When cubic La5Ru3Ge2 (I213) is calculated with r²SCAN, the modulus of elasticity in shear is 24.3 GPa, the Young's modulus of elasticity is 66.1 GPa, the lateral contraction ratio ν is 0.36, the D_calc is 7.85 g/cm3, the bulk modulus (K) is 79.0 GPa and the elastic anisotropy (universal index) is 0.27.
When cubic Zr3Al3C (Fd-3m) is calculated with PBEsol, the 300 K nanowire resistivity for a square cross section 8 nm on a side is 171.6 micro-ohm cm.
When tetragonal Ti2IrB2 (P4/mbm) is calculated with optB86b-vdW, the N(E) within ~0.2 eV of EF is 0.452 states/eV per atom.
We ran r²SCAN on tetragonal PtCrGeO6 (P42nm) and found that its μ_0M_s is 0.26 T.
We ran r2SCAN with independent particles and HSE06's gap on chalcopyrite silver gallium ditelluride (gap: HSE06, wavelength: 440, thickness: 500) and found that its spread in the absorption edge across light polarizations is 0.16 eV, its abs. coeff. (440 nm) is 41.34 per μm, its photovoltaic efficiency limit for an absorber thickness of 500 nm is 29.3 % and its independent-particle electronic dielectric constant is 9.18. When it is measured, the electronic permittivity is 11 (chalcopyrite, along c).
We ran r2SCAN shifted to the HSE06 gap + spin-orbit coupling on hexagonal zinc telluride (P63mc) and found that its theoretical E_onset − Eg is 0.12 eV, its direct optical absorption onset E_onset at 10 μm⁻¹ is 3.30 eV, its direct optical absorption coefficient α at λ = 589 nm is 0.39 per μm and its ideal PCE at 0.5 μm absorber thickness (direct transitions only) is 17.7 %.
When conduction-band electrons in rhombohedral Ag6SbAsS6 (R3) is calculated with HSE06 + spin-orbit coupling, the peak relaxation-time-normalized power factor at 300 K is 8.5 ×10¹⁰ W/(m K² s), the peak relaxation-time-normalized power factor at 600 K is 26 ×10¹⁰ W/(m K² s) and the peak relaxation-time-normalized power factor at 900 K is 40 ×10¹⁰ W/(m K² s).
We ran r²SCAN on orthorhombic Sc2CuN (Cmcm) and found that its ρλ product along the least favorable axis is 39.7 ×10⁻¹⁶ Ω m².
We ran HSE06 on Al on the N site (Al_N) in orthorhombic ScAlN2 (Pmc21) (site at 0 0.18 0.56, multiplicity 2, Wyckoff letter a) (remark: further charges may be stable) and found that its (0/-) level relative to the valence band maximum is 3.27 eV, its (0/-) level's depth below the conduction band minimum is 0.96 eV, its (-/2-) level relative to the valence band maximum is 3.56 eV and its (-/2-) level's depth below the conduction band minimum is 0.67 eV.
We ran r2SCAN+U on BaNiCo2F8 (P-1) and found that its mean atoms-in-molecules (AIM) basin volume for Ba is 25.0 Å^3, its mean atoms-in-molecules (AIM) basin volume for Ni is 9.0 Å^3, its mean atoms-in-molecules (AIM) basin volume for Co is 11.1 Å^3 and its mean atoms-in-molecules (AIM) basin volume for F is 14.0 Å^3.
We ran r²SCAN on monoclinic Hf2Se3S3 (Pm) and found that its r2SCAN gap without SOC is 0.82 eV.
We ran r2SCAN+rVV10 on rhombohedral SrZrSb2 (R3m) and found that its R(450 nm) is 39 %, its R(550 nm) is 32 %, its R(633 nm) is 31 % and its R(650 nm) is 32 %.
When C11H9Cl2NO2 (P-1) is calculated with r2SCAN+rVV10, the mh* (17° from a*) is 4.1 mₑ, the hole effective mass at 4° from the b axis is 7.8 mₑ and the hole mass 5° off the ab-plane normal is 39 mₑ.
When 2H-tungsten(IV) telluride is calculated with rev-vdW-DF2 (remark: doubtful), the directionally averaged hole effective mass (harmonic mean) is 0.478 mₑ.
We ran r²SCAN on monoclinic Hf2Zr2C3 (C2/m) and found that its elastic stiffness C46 is 4.0 GPa.
When AcSCl (Pbca) is calculated with r2SCAN+rVV10, the modulus of elasticity in shear is 19 GPa and the Young's modulus of elasticity is 49 GPa.
We ran r²SCAN on monoclinic Ca2Ni2Ge2N (C2/m) (remark: metallic, and in good metals electrons carry most of the heat) and found that its B/G is 2.02, its speed of sound (longitudinal) is 5.14 km/s, its transverse elastic wave velocity vt is 2.81 km/s, its average acoustic velocity is 3.13 km/s, its θD is 367 K and its minimum lattice thermal conductivity κ_min is 0.93 W/mK.
When holes in the valence band of O3-nickel(IV) oxide is calculated with r2SCAN+U + spin-orbit coupling (remark: The undoped crystal's own electrons and holes change the coefficient by 10 μV/K or more up to 10¹⁸ per cm³ at 900 K, and the second set's often at heavier doping and lower temperature too. Those values hang on the gap, and on giving electrons and holes the same relaxation time. HSE06 gives these bands a gap of 2.56 eV), the peak relaxation-time-normalized power factor at 300 K is 31 ×10¹⁰ W/(m K² s), the peak relaxation-time-normalized power factor at 600 K is 51 ×10¹⁰ W/(m K² s) and the peak relaxation-time-normalized power factor at 900 K is 63 ×10¹⁰ W/(m K² s).
When the (110) surface of Ba2RhN2 (I4/mmm) (ending in Ba2RhN2 over Ba2RhN2) is calculated with r²SCAN, the work function is 2.8 eV.
We ran r2SCAN+rVV10 on orthorhombic Tl5SrTiVS8 (P21212) and found that its D_calc is 5.77 g/cm3, its energy above the convex hull of competing phases is 22 meV atom⁻¹ and its cohesion energy is 4.04 eV/atom.
We ran r²SCAN on tetragonal La2MgPt4Zn3 (P-4m2) and found that its DOS at the Fermi level is 0.41 per eV per atom.
When monoclinic SbTeI (antimony telluride iodide) (C2/m) (T/K = 300) is calculated with r2SCAN+rVV10, the lattice thermal conductivity is 1.2 W/mK, the κ_lat without phonon-isotope scattering is 1.2 W/mK, the lattice thermal conductivity including grain-boundary scattering (100 nm grains) is 0.98 W/mK, the lattice thermal diffusivity is 1.0 mm²/s, the constant-volume volumetric heat capacity ρc_v is 1.14 MJ/(m³ K) and the anharmonic linewidth/frequency (heat-capacity-weighted, %) is 2.6.
We ran HSE12s on LaAu2ZnGa (I-4m2) (on the lattice of SrAu2ZnGa) and found that its theoretical Eg is 0.0 eV.
We ran r²SCAN on orthorhombic Y7In3N2 (Cmmm) and found that its formation energy from the elements is -1.0 eV/atom.
We ran PET-MAD-S 1.6+D3(BJ) (machine-learned potential) on H5NBr2 (Imm2) (on the lattice of H5NCl2) and found that its lowest zone-center optical phonon frequency (negative if imaginary) is 65.36 1/cm.
We ran r2SCAN + spin-orbit coupling on conduction-band electrons in monoclinic In2F3 (C2/m) and found that its thermopower S with 1e+18 carriers/cm³ at 600 K is -536 μV/K, its thermopower S with 1e+19 carriers/cm³ at 600 K is -339 μV/K, its thermopower S with 1e+20 carriers/cm³ at 600 K is -159 μV/K and its thermopower S with 1e+21 carriers/cm³ at 600 K is -47 μV/K.
When C3H6N8O (P21/c) is calculated with rVV10, the V/N is 9 A^3/atom. Measurements on C3H6N8O (P21/c) find a volume of 9.62 Å³/atom (116 K, diffraction).
We ran r²SCAN on orthorhombic Sr2Pb (Pnma) and found that its V/N is 39 A^3/atom. Measurements on Sr2Pb (Pnma) find a volume of 38.47 Å³/atom (diffraction).
We ran r²SCAN on trigonal Cr3Nb9S16 (P-3m1) and found that its V/N is 18 A^3/atom.
We ran r2SCAN+rVV10 on triclinic Rb2AsCl3F2 (P-1) and found that its E_hull is 0.0 meV atom⁻¹, its cohesion energy is 3.42 eV/atom and its D_calc is 3.38 g/cm3.
We ran r²SCAN on hexagonal Ru3IrB4 (P-6m2) and found that its formation energy from the elements is -0.3 eV/atom.
We ran r2SCAN + spin-orbit coupling on tetragonal YAgSe2 (P-421m) and found that its r2SCAN-calculated gap including spin-orbit effects is 1.36 eV.